Calculations on KEuS₂O₈ (P-1) with r2SCAN yield a Js of 0.42 T.
With r2SCAN+U, we obtain for a (001) slab of Bi₂InCrO₆ (bismuth indium chromium oxide) (P2₁/c) (terminated by BiO over O) a specific surface energy of 1.1 J/m².
Calculations on Cd2Hg2Te3S (P1) (-2% uniaxial strain along [001]) with PBEsol (remark: doubtful: it relaxed to a cell whose proportions differ from the given one's by over 8%) yield an E_strain of 0.905 meV atom⁻¹ and a longitudinal stress in uniaxial tension (+) or compression (−) of -0.430 GPa.
With HSE06, we obtain for LiZnFeF₆ (lithium zinc iron fluoride) (P321) a magnitude of the largest Fe magnetic moment within atomic spheres of 4.12 Bohr magnetons.
Calculations on intermetallic La₂Ni₃Zn₅ (P-4m2) with r2SCAN yield an interband imaginary permittivity ε″ at 0.5 eV of 106, an interband imaginary permittivity ε″ at 0.75 eV of 58, an interband imaginary permittivity ε″ at 1 eV of 36, an interband imaginary permittivity ε″ at 1.25 eV of 32, an interband imaginary permittivity ε″ at 1.5 eV of 26 and an interband imaginary permittivity ε″ at 2 eV of 18.
Calculations on Rb₃Ac₂BiSe₆ (rubidium actinium bismuth selenide) (C2/m) with r2SCAN shifted to the HSE06 gap with spin–orbit coupling yield a static refractive index n(0) of 2.41, an optical dielectric constant of 5.83, an index of refraction at 589 nm of 2.70, a static electronic birefringence of 0.150, a birefringence at 589 nm of 0.239 and a constringence of 4.1.
In experiments on CoF3 (R-3c), the Néel temperature is 460 K. With HSE06 fit to orders, Monte Carlo, we obtain for cobaltic fluoride (I4/mcm) (couplings: orders-hse06, transition: Néel, kelvin: 300) (remark: classical, and 724 K with the quantum factor) an antiferromagnetic ordering temperature T_N by HSE06 total-energy mapping of 483 K.
Calculations on luzonite Cu₃AsS₄ with r2SCAN yield a centroid of the Cu-projected phonon DOS of 120 cm⁻¹, a centroid of the As-projected phonon DOS of 192 cm⁻¹ and a centroid of the S-projected phonon DOS of 257 cm⁻¹.
With r2SCAN+rVV10, we obtain for cubic K₂SnCl₆ (110) on top of cubic BaSnO₃ (110) a W_sep of 0.812 J/m², a shortest interatomic distance across the interface of 1.98 Å and an interface dipole Δ of -0.367 eV.
Calculations on VMo2Si6 (C222) with r2SCAN yield an avg. Bader vol. (V) of 9.7 Å³, an avg. Bader vol. (Mo) of 14.2 Å³ and an avg. Bader vol. (Si) of 13.2 Å³.
With r2SCAN, we obtain for La3Zn2In3 (Immm) a CIELAB lightness L* of 83, a CIE a* of 0.00, a CIE b* of 4 and a C* of 4.
Calculations on Cs₃KAg₂H₆ (cesium potassium silver hydride) (P-3m1) with r2SCAN+rVV10 yield a calculated band gap of 2.4 eV.
With r2SCAN, we obtain for LaYPdCu (Amm2) a free-carrier plasma energy without interband screening of 3.66 eV, a minimum unscreened plasma energy over polarizations of 2.95 eV, a lowest-energy plasmon of 11.38 eV, a −Re(ε)/Im(ε) at a wavelength of 633 nm of 0.15, a solar absorptance at zero transmittance of 42 % and a visible transmittance T_vis at a film thickness of 10 nm of 36 %.
Calculations on KCu2InF8 (I422) with r2SCAN+U yield an energy above hull (E_hull) of 32 meV atom⁻¹ and a crystallographic density Dx of 4.63 g/cm³.
With Ziman's formula (on r2SCAN's electron-phonon coupling, with PBEsol's spin-orbit correction), we obtain for RaBa4Nb2O9 (I4mm) (spin-orbit: if heavy) a phonon-limited TCR at 300 K (r2SCAN, including any SOC correction) of 0.450 % per K.
Calculations on Ti2CSb (P63/mmc) with CHGNet 0.3.0 (machine-learned potential) (remark: without LO-TO splitting) yield a maximum zone-center phonon frequency (no LO-TO splitting) of 504 cm⁻¹.
Calculations on FeBiSrBaO₆ (F-43m) with r2SCAN+U yield a Fe spin moment magnitude (with SOC) of 3.92 Bohr magnetons.
With r2SCAN+rVV10 with HSE06 band edges, we obtain for P63/mcm Sc5Si3(0001) on Fd-3m C(111) (remark: this method failed a lab check: a barrier's change between two metals on one substrate) a φBn of 4.13 eV and a φBp of 1.18 eV.
With r2SCAN, we obtain for intermetallic Ca₅Ir (Pnma) a shear modulus μ of 15.5 GPa, a modulus of elasticity of 38.7 GPa, a Poisson ratio (ν) of 0.25, a crystallographic density Dx of 3.19 g/cm³, a K of 24.9 GPa and a universal anisotropy of 0.43.
Calculations on electrons in PbIF (P4/nmm) with HSE06 with spin–orbit coupling yield a peak thermoelectric power factor per relaxation time at 300 K for a thermopower magnitude of 100 μV/K or more of 2.8 ×10¹⁰ W/(m K² s), a peak thermoelectric power factor per relaxation time at 600 K for a thermopower magnitude of 100 μV/K or more of 8.3 ×10¹⁰ W/(m K² s) and a peak thermoelectric power factor per relaxation time at 900 K for a thermopower magnitude of 100 μV/K or more of 38 ×10¹⁰ W/(m K² s).
With HSE06 with spin–orbit coupling, we obtain for hole-type charge carriers in Mg(OTf)2 (R-3) (remark: The holes are so heavy that they may hop rather than move in bands, which the calculation assumes) a (PF/τ)_max (300 K) of 13 ×10¹⁰ W/(m K² s), a (PF/τ)_max (600 K) of 14 ×10¹⁰ W/(m K² s) and a (PF/τ)_max (900 K) of 13 ×10¹⁰ W/(m K² s).
With HSE06, we obtain for YCu₃Sb₂ (yttrium copper antimonide) (P-3m1) a calculated band gap of 0.0 eV.
Calculations on Cd₄S₃Te (Cm) with N12 (remark: without LO-TO splitting) yield a maximum zone-center phonon frequency (no LO-TO splitting) of 272 cm⁻¹.
Calculations on intermetallic MnNiCuAl (F-43m) with r2SCAN yield a Mn 3d orbital occupancy per atom of 5.6, an occupied Mn 3d band center relative to the Fermi level of -3.00 eV, a Ni 3d orbital occupancy per atom of 8.9, an occupied Ni 3d band center relative to the Fermi level of -2.14 eV, a Cu 3d orbital occupancy per atom of 9.7 and an occupied Cu 3d band center relative to the Fermi level of -3.76 eV.
With r2SCAN+rVV10, we obtain for chloraluminite (AlCl₃·6H₂O) an electron effective mass of 0.45 m₀.
With r2SCAN+rVV10, we obtain for Pm-3m ScPt3(100) on P-3m1 CaZn2P2(10-11) (remark: this method failed a lab check: work of separation) a W_sep of 1.95 J/m².
With r2SCAN shifted to the HSE06 gap, we obtain for Li2NbVS4 (P-6m2) a static refractive index n(0) of 3.50, an optical dielectric constant of 12.2, an index of refraction at 589 nm of 4.30, a static electronic birefringence of 1.045, a birefringence at 589 nm of 1.949 and an optical absorption edge at 1 μm⁻¹ (direct transitions only) of 0.88 eV.
With r2SCAN, we obtain for Ru₂BiO₆ (ruthenium bismuth oxide) (P-31m) (+3% biaxial strain in the (0001) plane, other dimensions held) (remark: doubtful: the average over energy may be far from the value at the Fermi level itself, and can even change the other way) a density of states N(E) averaged over approximately EF ± 0.2 eV of 0.783 states/eV per atom.
With r2SCAN+rVV10, we obtain for Rb₂GeBr₆ (Fm-3m) a closest Ge–Br contact distance of 2.49 Å and a closest Rb–Br contact distance of 3.67 Å.
Calculations on Sr₂Ru₃O₈ (strontium ruthenium oxide) (C2/m) with r2SCAN, with HSE06's ε∞ yield a maximum zone-center phonon frequency with LO-TO splitting of 688 cm⁻¹ and a zero-frequency birefringence of 0.8.
With HSE06, we obtain for Sr₂Ba₂Se₃Te (Pmmm) (+2% biaxial strain in the (001) plane, other dimensions held) a calculated band gap of 2.7 eV.
Calculations on the (010) surface of RbLa4InTe4 (C2/m) with r2SCAN+rVV10 yield a specific surface energy of 0.7 J/m².